First-principles data

Crystal, Symmetry, System, experiment, Theory, Remark, Result
Ir1 Sb2, P21/c, -, -, r2SCAN, -, ΔEf -0.43 eV per atom
Eu3 Gd1 O16 V4, C222, -, -, r2SCAN, -, Gd 4f orbital occupancy per atom 7.1; mean energy of the filled gadolinium 4f states measured from the valence band edge -2.12 eV; V 3d orbital occupancy per atom 2.9; mean energy of the filled vanadium 3d states measured from the valence band edge -3.14 eV; O 2p orbital occupancy per atom 4.8; mean energy of the filled oxygen 2p states measured from the valence band edge -2.09 eV
S1 Se3 Sr4, Pmmm, -, -, r2SCAN, -, calculated electronic band gap 2.69 eV
Mg1 Sc4 Zn1, P4/mmm, -, -, r2SCAN, -, partial DOS of Sc 3d states at EF per eV and Sc atom 0.77; partial DOS of Zn 3d states at EF per eV and Zn atom 0.011
Cs2 Cu3 F12 Zr1, P21/m, -, "volume 16.13 Å³/atom (125 K, diffraction)", r2SCAN, -, mean atomic volume 15.8 Å3/atom
amorphous B0.5Sc0.5O1.29N0.14 on 4H-SiC, -, -, -, r2SCAN, a learned potential made the glass, gate dielectric density 2.724 g/cm3; ion-clamped dielectric constant of the insulator 3.235
Pd1 Pt6 Rh1, P4/mmm, -, -, r2SCAN, "metallic, and in good metals electrons carry most of the heat", B/G 3.01; longitudinal elastic wave velocity (vl) 4.34 km s⁻¹; transverse acoustic velocity 2.08 km s⁻¹; Debye sound velocity vD 2.34 km s⁻¹; Debye temperature θD 282 K; minimum lattice thermal conductivity κ_min 0.77 W/(m·K)
Na1 O14 P4 Rh2, P-1, -, -, r2SCAN, -, ρλ product along the least favorable axis 177 ×10⁻¹⁶ Ω m²; spin polarisation of the current -100 %
Nb3 O24 Sc11, P1, -, -, r2SCAN, -, mean Bader effective charge QB of Sc 2.12 e; mean Bader effective charge QB of Nb 2.89 e; mean Bader effective charge QB of O -1.33 e
Al2 Mo1 Ti1, P21/m, -, -, r2SCAN, -, net spin moment 0.00 Bohr magnetons per atom
Al6 Ga12 V1, R-3, -, -, r2SCAN, -, ρλ product along the least favorable axis 16.2 ×10⁻¹⁶ Ω m²
Ca5SnS6, C2/m, holes, -, r²SCAN with spin–orbit coupling, -, Seebeck coefficient at 900 K and a carrier concentration of 1e+18 cm⁻³ 765 μV K⁻¹; Seebeck coefficient at 900 K and a carrier concentration of 1e+19 cm⁻³ 566 μV K⁻¹; Seebeck coefficient at 900 K and a carrier concentration of 1e+20 cm⁻³ 367 μV K⁻¹; Seebeck coefficient at 900 K and a carrier concentration of 1e+21 cm⁻³ 162 μV K⁻¹